Co$_2$O(PO$_4$) in C2/c, #15 / r²SCAN+U shifted to the HSE06 gap / calculated E$_{onset}$ − E$_g$: 0.04 eV / direct optical absorption onset E$_{onset}$ at 10 μm⁻¹: 2.40 eV / optical absorption coefficient for vertical transitions at a wavelength of 589 nm: 0.00 per μm / photovoltaic efficiency limit of a 0.5 μm film from direct optical transitions: 15.6 %
ThMnPN in P4/nmm / r2SCAN meta-GGA / E$_{hull}$: 0.0 meV atom⁻¹ / E$_{coh}$: 5.81 eV atom⁻¹ / ρ: 7.64 g/cm3 / formation energy E$_f$ calculated with spin–orbit coupling (SOC): -1.471 eV atom⁻¹
CaIn$_2$F$_8$ in C2/m, #12 / r²SCAN + spin-orbit coupling / spin-splitting energy ΔE (VB): 0.00 meV / valence-band spin-splitting strength α$_v$: 0.00 eV Å / CB spin splitting: 0.00 meV / conduction-band spin-splitting constant α: 0.00 eV Å
monoclinic ZrO2 in P21/c / vdW-DF2 / calculated direct gap E$_g$^dir: 3.64 eV [observed: smallest direct gap 5.3 eV (monoclinic, electron energy loss spectroscopy)]
BSe2 in P21/c / diffusion Monte Carlo on cohesion (with LDA's fixed nodes) / DMC atomization energy per atom: 3.952 eV atom⁻¹
H$_2$SiCO in Cmc2$_1$, #36 / G0W0 from r²SCAN, before the exciton / calculated fundamental gap from G0W0 without electron–hole interaction: 7.57 eV
Ce$_3$MnGaS$_7$ in P6$_3$, #173, 300 K / r2SCAN meta-GGA / phonon frequency below which 50% of the heat is carried: 34 cm-1 / phonon frequency below which 90% of the heat is carried: 78 cm-1
Ti$_2$FePtCo$_2$Al$_2$ in P-4m2, #115 / PBEsol+SOC / density of states within about 0.2 eV of the Fermi energy: 0.519 states/eV per atom / largest single-site spin moment (m$_{max}$): 0.811 Bohr magnetons / largest single-atom μ$_{orb}$ (magnitude): 0.011 Bohr magnetons
rock-salt RbF in Fm-3m, +2% uniaxial strain along [001] / DFT (PBEsol) (remark: doubtful) / directionally averaged hole effective mass (harmonic mean): 2.707 m_e
CdScAu in P-62m / PET-OMat-S (machine-learned potential) / atomic volume: 20.6 Å³/atom
K$_2$Au$_3$ in Immm, #71 / r2SCAN meta-GGA / atomic volume: 27.0 Å³/atom [observed: volume 27.04 Å³/atom (diffraction)]
ordered Hf$_{0.25}$Zr$_{0.5}$Ti$_{0.25}$Te$_2$ in P2/m, #10 / rVV10 / lowest zone-centre optic mode frequency (negative when imaginary): 24.41 cm-1
ordered Ga$_{0.5}$Al$_{0.5}$PO$_4$ in C2, #5 / r2SCAN meta-GGA / electron effective mass m*: 0.58 m_e
Cd$_3$In$_2$O$_6$ in R3m, #160 / DFT (PBEsol) / formation energy per atom: -1.26 eV atom⁻¹
Y2TiS5 in Pnma / r²SCAN shifted to the HSE06 gap / calculated E$_{onset}$ − E$_g$: 0.18 eV / direct optical absorption onset E$_{onset}$ at 10 μm⁻¹: 2.29 eV / optical absorption coefficient for vertical transitions at a wavelength of 589 nm: 3.5 per μm / photovoltaic efficiency limit of a 0.5 μm film from direct optical transitions: 23.4 %
BaMg$_3$La$_2$ in P4/mmm, #123 / DFT (PBEsol) / formation energy per atom: -0.07 eV atom⁻¹
Rb$_2$BaZn$_2$S$_4$ in C2/m, #12 / TASK / calculated bandgap: 3.79 eV
Pb$_2$HgI$_4$ in R-3m, #166 / HSE06 hybrid DFT / calculated bandgap: 2.48 eV
Ga3Pu(BO3)4 in C2 / r²SCAN+U / formation energy per atom: -2.63 eV atom⁻¹
interface of CaTi$_{0.25}$Hf$_{0.75}$O$_3$ with KNbO$_3$ (substrate: SrTiO$_3$(001)) / a dielectric-dependent hybrid + spin-orbit coupling (remark: this method failed a lab check: barrier for electrons) / conduction band lineup (KNbO3 measured from CaTi0.25Hf0.75O3): -1.948 eV
interface of Ge$_{0.71875}$Si$_{0.28125}$ with Sn$_{0.125}$Si$_{0.875}$ (substrate: Si$_{0.25}$Ge$_{0.75}$(001)) / HSE06 + spin-orbit coupling / conduction band lineup (Sn0.125Si0.875 measured from Ge0.71875Si0.28125): -0.380 eV / valence band lineup (Ge0.71875Si0.28125 measured from Sn0.125Si0.875): 0.231 eV / calculated E$_g$(Ge0.71875Si0.28125): 0.917 eV / calculated E$_g$(Sn0.125Si0.875): 0.768 eV
NaCa$_2$SbBr$_8$ in P2/m, #10 / r²SCAN+rVV10 / hole effective mass at 18 degrees from the direction perpendicular to the ab plane: 0.69 m_e / hole effective mass m$_h$* at 18° from [100]: 2.3 m_e / hole effective mass along b: 2.9 m_e
a-Ba$_{8.8}$O$_{60.9}$Bi$_{17.1}$Si$_{13.2}$ / r²SCAN+rVV10 (remark: a learned potential made the glass) / mass density: 6.04 g/cm3
6H-SiC(000-1) covered by ScRh / r²SCAN with HSE06 band edges (remark: this method failed its lab check) / barrier height Φ$_{Bn}$: 1.47 eV / barrier height Φ$_{Bp}$: 1.43 eV